First-principles data

When Ir2TiBa4O12 (space group R-3m) is calculated with LDA+U, by the generalised Bloch theorem, the E(lowest collinear) − E(spin spiral) via the generalized Bloch theorem is 3.1 meV per magnetic atom and the spin-spiral modulation wavelength with generalized Bloch boundary conditions is 19 Å.
We ran r²SCAN+rVV10 with HSE06 band edges on Im-3m Cr(100) on I-42m Ag2BaGeS4(001) (remark: this method failed a lab check: a barrier's change between two metals on one substrate) and found that its n-SBH is 1.47 eV and its p-SBH is 0.16 eV.
When Ag2CuSr6 (space group C2/m) is calculated with r²SCAN, the orbital-resolved DOS at EF for Sr 4d (eV⁻¹ per Sr atom) is 0.66, the orbital-resolved DOS at EF for Cu 3d (eV⁻¹ per Cu atom) is 0.030 and the orbital-resolved DOS at EF for Ag 4d (eV⁻¹ per Ag atom) is 0.021.
When NiPd2PtGe4 (space group Pm) (uniaxial [001] strain of +1.5%) is calculated with PET-OMat-S (machine-learned potential), the volume is 16.1 Å³/atom.
We ran r²SCAN+rVV10 on In4MgY3Te8 (space group R-3m) and found that its ρ × λ (worst axis) is 76.8 ×10⁻¹⁶ Ω m².
We ran r²SCAN+rVV10 on RbTl2U3S8 (space group R3m) and found that its magnitude of ms(U) with SOC is 1.54 μB and its net spin magnetisation including spin-orbit coupling is 4.65 μB per formula unit.
We ran r²SCAN on Au4SnSb (space group F-43m) and found that its mean Bader charge on gold atoms is -0.24 e, its mean Bader charge on tin atoms is 0.65 e and its mean Bader charge on antimony atoms is 0.30 e.
We ran r²SCAN on Zn4AgPt (space group C2/m) and found that its interband contribution to ε2 at 0.5 eV is 84, its interband contribution to ε2 at 0.75 eV is 49, its interband contribution to ε2 at 1 eV is 37, its interband contribution to ε2 at 1.25 eV is 22, its interband contribution to ε2 at 1.5 eV is 16 and its interband contribution to ε2 at 2 eV is 15.
We ran r²SCAN on CaPt2InGe (space group P4/nmm) and found that its shear modulus is 20.3 GPa, its Young's modulus of elasticity is 57.3 GPa, its lateral contraction ratio ν is 0.41, its crystallographic density Dx is 10.2 g cm⁻³, its incompressibility K is 99.8 GPa and its elastic anisotropy (universal index) is 1.7.
We ran r²SCAN on perovskite KTO and found that its E_f is -2.93 eV/atom. Experimentally, it has a formation enthalpy of -1408 kJ/mol (perovskite, powder, calorimetry).
We ran PBEsol+DMFT on a (110)-oriented surface of rutile-type molybdenum dioxide (slab thickness = 3.5 Å) and found that its calculated energy gap is 0.00 eV.
When Sr2SI2 (space group R-3m) is calculated with HSE06+D3, the single-crystal elastic constant C33 is 16.84 GPa, the single-crystal elastic constant C44 is 4.25 GPa and the Poisson's ratio (Voigt–Reuss–Hill average) is 0.262.